[r2SCAN+U] Ba₂NiRhO₆ [Fm-3m]: largest spin moment within a sphere = 1.71 μB
[r2SCAN+rVV10] NaLiTe [Pnma]: mean Bader basin volume (Na) = 10.3 Å³, mean Bader basin volume (Li) = 4.0 Å³, mean Bader basin volume (Te) = 58.0 Å³
[r2SCAN] CrCoRh₂ [I4/mmm]: quadrupole coupling size (Co) = 20.2 MHz, highest NQR line (Co) = 4.33 MHz, field gradient Vzz (Rh) = 5.19 ×10²¹ V/m², field gradient's asymmetry (Rh) = 0.00
[r2SCAN] In–Zn–O glass (34.7 at.% In, 6.6 at.% Zn and 58.7 at.% O) (remark: a learned potential made the glass): static dielectric constant = 15.063
[SCAN] TiFe₂Si [Fm-3m], using the TiFe₂Ge cell parameters: largest spin moment on one atom = 0.000 μB
[r2SCAN] LiAc₄PtO₈ [Cmmm]: Neel temperature = 20 K, mean field temperature = 49 K, Curie Weiss temperature = -51 K, magnon bandwidth = 25 meV, fastest magnon speed = 16 km/s
[r2SCAN] Na3Eu(CO3)3 [Ama2]: site moments (Eu) = 6.05 μB
[r2SCAN+rVV10] C16H12Br2CuN8 [P-1]: field gradient Vzz (Cu) = -4.00 ×10²¹ V/m², field gradient's asymmetry (Cu) = 0.18, quadrupole coupling size (Cu) = 21.3 MHz, highest NQR line (Cu) = 10.7 MHz, field gradient Vzz (Br) = 29.9 ×10²¹ V/m², field gradient's asymmetry (Br) = 0.23
[HSE06+D3] CaCu5-type LaNi₅: bulk modulus = 144 GPa [observed: bulk modulus = 137.4 GPa (ultrasound)]
[r2SCAN] HfTiAs₂ [R3m]: electrons per atom (filled shells, Hf 5d) = 3.1, electrons per atom (filled shells, Ti 3d) = 3.0, band centre from the Fermi level (filled shells, Ti 3d) = -2.21 eV, electrons per atom (filled shells, As 4s) = 1.5, band centre from the Fermi level (filled shells, As 4s) = -11.94 eV, electrons per atom (filled shells, As 4p) = 3.8
[r2SCAN+rVV10 with HSE06 band edges] P4mm PbTiO3(100) on F-43m GaAs(110): valence offset (film less substrate) = -1.40 eV, conduction offset (film less substrate) = 0.155 eV
[r2SCAN+rVV10] Cs₆BaO₄ [P6₃mc]: electrons per atom (filled shells, Cs 5p) = 5.9, band centre from the valence band top (filled shells, Cs 5p) = -8.80 eV, electrons per atom (filled shells, Ba 5p) = 5.9, band centre from the valence band top (filled shells, Ba 5p) = -11.15 eV, electrons per atom (filled shells, O 2p) = 5.4, band centre from the valence band top (filled shells, O 2p) = -0.64 eV